With DFT-HSE06, we obtain for Tl3MnBr5 (I4/mcm) a highest Mn on-site moment magnitude within atom-centered spheres of 4.41 Bohr magnetons. With DFT-HSE06, we obtain for Sr18Fe6Ru3O34 (C2/m) a highest Fe on-site moment magnitude within atom-centered spheres of 3.86 Bohr magnetons, a highest Ru on-site moment magnitude within atom-centered spheres of 1.56 Bohr magnetons and a highest O on-site moment magnitude within atom-centered spheres of 0.23 Bohr magnetons. With DFT-HSE06, we obtain for Cr2Am(P2O7)2 (P-1) a highest Am on-site moment magnitude within atom-centered spheres of 6.50 Bohr magnetons and a highest Cr on-site moment magnitude within atom-centered spheres of 2.45 Bohr magnetons. With DFT-HSE06, we obtain for Ca2(O2)F5 (Cmmm) a highest O on-site moment magnitude within atom-centered spheres of 0.30 Bohr magnetons. Calculations on NaNiIrF6 (P-31c) with DFT-HSE06 yield a highest Ni on-site moment magnitude within atom-centered spheres of 1.76 Bohr magnetons. Calculations on ErMo(CN)8·4H2O (P4/nmm) with DFT-HSE06 (remark: 4f moments left out) yield a highest Mo on-site moment magnitude within atom-centered spheres of 0.52 Bohr magnetons. Calculations on LiCe4OS6 (P63mc) with DFT-HSE06 yield a highest Ce on-site moment magnitude within atom-centered spheres of 0.90 Bohr magnetons. Calculations on K2InMoF6 (Pmmn) with DFT-HSE06 yield a highest Mo on-site moment magnitude within atom-centered spheres of 1.68 Bohr magnetons. With DFT-HSE06, we obtain for cubic PbMn7O12 a highest Mn on-site moment magnitude within atom-centered spheres of 3.43 Bohr magnetons. As measured, PbMn7O12 (R-3) has an ordered moment of 3.64 μB (for Mn, the largest of three sites' main Fourier components, at 1.5 K, by neutron diffraction, on a powder). With DFT-HSE06, we obtain for bilayer manganite Ca2LaMn2O7 a highest Mn on-site moment magnitude within atom-centered spheres of 3.00 Bohr magnetons. Calculations on Tl2CdMnBr6 (R-3) with DFT-HSE06 yield a highest Mn on-site moment magnitude within atom-centered spheres of 4.53 Bohr magnetons. Calculations on Li6CuO4 (P42/nmc) with DFT-HSE06 yield a highest Cu on-site moment magnitude within atom-centered spheres of 0.73 Bohr magnetons. With DFT-HSE06, we obtain for CsCu2GeF8 (C2/m) a highest Cu on-site moment magnitude within atom-centered spheres of 0.42 Bohr magnetons. Calculations on CoCl2·6H2O (C2/m) with DFT-HSE06 yield a highest Co on-site moment magnitude within atom-centered spheres of 2.63 Bohr magnetons. Calculations on Co5AlO8 (R-3m) with DFT-HSE06 yield a highest Co on-site moment magnitude within atom-centered spheres of 2.48 Bohr magnetons. With DFT-HSE06, we obtain for C12H16CuN2O8 (P-1) a highest Cu on-site moment magnitude within atom-centered spheres of 0.76 Bohr magnetons. With DFT-HSE06, we obtain for LiCaCoF6 (C2/c) a highest Co on-site moment magnitude within atom-centered spheres of 3.22 Bohr magnetons and a highest F on-site moment magnitude within atom-centered spheres of 0.11 Bohr magnetons. Calculations on LiMoF6 (C2/m) with DFT-HSE06 yield a highest Mo on-site moment magnitude within atom-centered spheres of 0.53 Bohr magnetons. With DFT-HSE06, we obtain for NaMoCl6 (P42/m) a highest Mo on-site moment magnitude within atom-centered spheres of 0.70 Bohr magnetons. Calculations on alpha-K3NiO2 with DFT-HSE06 yield a highest Ni on-site moment magnitude within atom-centered spheres of 0.90 Bohr magnetons.